DFT results

Crystal, Symmetry, System, lab value, Functional, Remark, Result
Sc6Hg2B, P-3m1, -, -, r2SCAN, -, density 6.05 g/cm³; cohesive energy 3.80 eV/atom; states at Fermi level 0.54 per eV per atom
zinc-blende ZnS, F-43m, -1% uniaxial strain along [110], unstrained ZnS (F-43m): volume = 19.78 Å³/atom (diffraction), r2SCAN, -, volume 19.5 Å³ per atom
W2Re4B3, Ibam, -, -, r2SCAN, -, density 18.01 g/cm³; cohesive energy 7.43 eV/atom; states at Fermi level 0.424 per eV per atom
Sr2Be2SbAs3, Cm, -, -, HSE06, -, computed band gap 0.22 eV
Ba2BiScO5, I4mm, -, -, r2SCAN+rVV10, -, density 6.80 g/cm³; cohesive energy 5.64 eV/atom
Ca3Ir3Ge5, R3m, -, -, r2SCAN, -, energy of formation -0.56 eV per atom
EuPd2P2, I4/mmm, -, -, r2SCAN, -, energy of formation -0.98 eV per atom
CrVF6, R-3, transition: Curie, -, "PBE force theorem, Monte Carlo", -, Curie temperature by the force theorem 122 K
AgBr, P63/mmc, -, AgBr (Fm-3m): volume = 24.04 Å³/atom (diffraction), r2SCAN, -, volume 24.3 Å³ per atom
K2MnVF6, Fm-3m, -, -, r2SCAN, -, bulk modulus 75 GPa
Hg3F2, Pa-3, -, -, r2SCAN+D4, -, density 9.43 g/cm³; energy above competing phases 158 meV/atom
ScBeCF, P-3m1, -, -, r2SCAN, -, net moment 0.00 μB per atom
Na3Li(SO4)2, P-3m1, -, -, r2SCAN, -, electronic permittivity 2.35
BaNdO(BO3), P-62m, -, -, PBE0, 4f levels left out, computed least direct gap 5.66 eV
K2CoPdF6, P-1, -, -, r2SCAN+U, -, largest atomic moment 2.57 μB; magnetisation 0.08 T; lead of parallel spins over the best other order -134 meV per magnetic atom
TiRuRhAl, P4mm, -, -, PBEsol, -, shear modulus (Hill average) 109.0 GPa; Young's modulus (Hill average) 280.9 GPa; elastic constant C11 351.1 GPa; elastic constant C12 176.9 GPa; elastic constant C13 133.9 GPa; elastic constant C33 402.5 GPa
WPo3O9, R-3, -, -, r2SCAN, -, computed least direct gap 3.38 eV
BaBe2P2, I4/mmm, -, -, PBE, -, energy of formation -0.74 eV per atom
LaIBr2, Cmcm, -, -, r2SCAN+rVV10, -, density 5.45 g/cm³; energy above competing phases 12 meV/atom; cohesive energy 4.27 eV/atom
BeBO2F, Pna21, -, -, r2SCAN, -, net moment 0.00 μB per atom
Li2TiF6, P42/mnm, -, -, "r2SCAN, of the electrons alone, at long wavelengths", -, birefringence 0.023; refractive index 1.548
Fe3S4, I-42m, element: Fe, -, PBEsol+U+V (U and V by linear response), -, largest moment of an atom by PBEsol+U+V 3.65 μB
Gd3Ni2, P-4c2, -, "Gd3Ni2 (C2/m): net moment = 4.2 μB/atom (at 5 K, by magnetisation, on a polycrystal)", PBE, -, net moment 0.00 μB per atom
TiCoRhBe, F-43m, -, -, r2SCAN, -, density 7.72 g/cm³; energy above competing phases 30 meV/atom; cohesive energy 5.24 eV/atom; states at Fermi level 0.09 per eV per atom
CsPb2, P63/mmc, -, -, r2SCAN, -, net moment 0.00 μB per atom
Th6ZrAu3, P63mc, no spin, -, r2SCAN, -, density 12.07 g/cm³; cohesive energy 5.52 eV/atom; states at Fermi level 1.056 per eV per atom
Ca2PdTiO6, P21/m, -, -, r2SCAN, -, density 4.87 g/cm³; energy above competing phases 18 meV/atom; cohesive energy 5.55 eV/atom
TaRuCo2, P4/mmm, -, -, PBEsol, -, lowest optical phonon at the zone centre (negative if imaginary) 141.9 cm⁻¹; resistivity from phonons at 300 K (in the basal plane) 17.84 μΩ cm; resistivity from phonons at 300 K (along c) 13.85 μΩ cm; electron-phonon coupling constant λ 0.441; electrons' mean free path at 300 K 5.557 nm
W9Al2Si, Immm, -, -, r2SCAN, -, net moment 0.00 μB per atom
Ti2CN, R-3m, -, -, r2SCAN, -, volume 9.8 Å³ per atom
Rb3MoI3Br3, R3c, -, -, r2SCAN+rVV10, -, largest atomic moment 2.21 μB; magnetisation 0.00 T; lead of parallel spins over the best other order -2 meV per magnetic atom
LiSrFe4Si4, P4/mmm, -, -, r2SCAN, -, energy of formation -0.15 eV per atom